Calculated properties

Q: What does revPBE+D3 give for marshite (copper monoiodide)?
A: The isotropic shear modulus is 13.5 GPa, the Young's modulus (isotropic average) is 37.0 GPa, the isotropic Poisson's ratio is 0.373, the elastic stiffness constant C11 is 58.2 GPa, the elastic stiffness constant C12 is 43.5 GPa and the elastic stiffness constant C13 is 43.5 GPa.
When it is measured, the C11 is 45.1 GPa (sphalerite) and the C12 is 30.7 GPa (sphalerite).

Task: estimate the r²SCAN result for w-aluminium nitride.
Answer: isotropic shear modulus 133 GPa, Young's modulus (isotropic average) 329 GPa, isotropic Poisson's ratio 0.239, elastic stiffness constant C11 408 GPa, elastic stiffness constant C12 138 GPa and elastic stiffness constant C13 105 GPa
In the lab, it shows a shear modulus of 126 GPa (ceramic, hot-pressed), a Young's modulus of 330 GPa (substrate ceramic), a Poisson's ratio of 0.24 (ceramic, substrate material), a C11 of 411 GPa (wurtzite, single crystal, Brillouin scattering), a C12 of 140 GPa (hexagonal, single crystal, extracted by fitting measured SAW data, surface acoustic wave velocities) and a C13 of 99 GPa.

Task: estimate the MS2 result for eitelite Na2MgC2O6.
Answer: isotropic shear modulus 40.1 GPa, Young's modulus (isotropic average) 102 GPa, isotropic Poisson's ratio 0.272, elastic stiffness constant C11 186 GPa, elastic stiffness constant C12 48.5 GPa and elastic stiffness constant C13 31.4 GPa

Task: estimate the LAK result for spinel tritin tetranitride.
Answer: isotropic shear modulus 109 GPa, Young's modulus (isotropic average) 272 GPa, isotropic Poisson's ratio 0.244, elastic stiffness constant C11 278 GPa, elastic stiffness constant C12 127 GPa and elastic stiffness constant C13 127 GPa
Experiment gives it a shear modulus of 64 GPa (γ, spinel, nanoindentation).

Task: estimate the optB88-vdW result for Nb2CAs MAX phase.
Answer: isotropic shear modulus 121 GPa, Young's modulus (isotropic average) 302 GPa, isotropic Poisson's ratio 0.254, elastic stiffness constant C11 329 GPa, elastic stiffness constant C12 114 GPa and elastic stiffness constant C13 156 GPa

Q: What does B3LYP give for PdH [Fm-3m]?
A: The isotropic shear modulus is 22.8 GPa, the Young's modulus (isotropic average) is 65.2 GPa, the isotropic Poisson's ratio is 0.432, the elastic stiffness constant C11 is 163 GPa, the elastic stiffness constant C12 is 157 GPa and the elastic stiffness constant C13 is 157 GPa.

Task: estimate the OFR2 result for half-Heusler hafnium nickel stannide [F-43m].
Answer: isotropic shear modulus 85.2 GPa, Young's modulus (isotropic average) 212 GPa, isotropic Poisson's ratio 0.245, elastic stiffness constant C11 263 GPa, elastic stiffness constant C12 76.4 GPa and elastic stiffness constant C13 76.4 GPa
In the lab, it shows a shear modulus of 65.9 GPa (half-Heusler, isotropic polycrystal, printed as c44, RUS), a Young's modulus of 161.1 GPa (half-Heusler, polycrystal, RUS) and a Poisson's ratio of 0.223 (half-Heusler, polycrystal, hot-pressed).

Q: What does r2SCAN+rVV10 give for AlNb2C MAX phase [P63/mmc]?
A: The isotropic shear modulus is 122 GPa, the Young's modulus (isotropic average) is 300 GPa, the isotropic Poisson's ratio is 0.235, the elastic stiffness constant C11 is 332 GPa, the elastic stiffness constant C12 is 109 GPa and the elastic stiffness constant C13 is 125 GPa.
Experiment gives AlNb2C (P63/mmc) a shear modulus of 117 GPa (polycrystal, ultrasonic speeds of sound), a Young's modulus of 286 GPa and a Poisson's ratio of 0.21 (polycrystal, ultrasonic speeds of sound).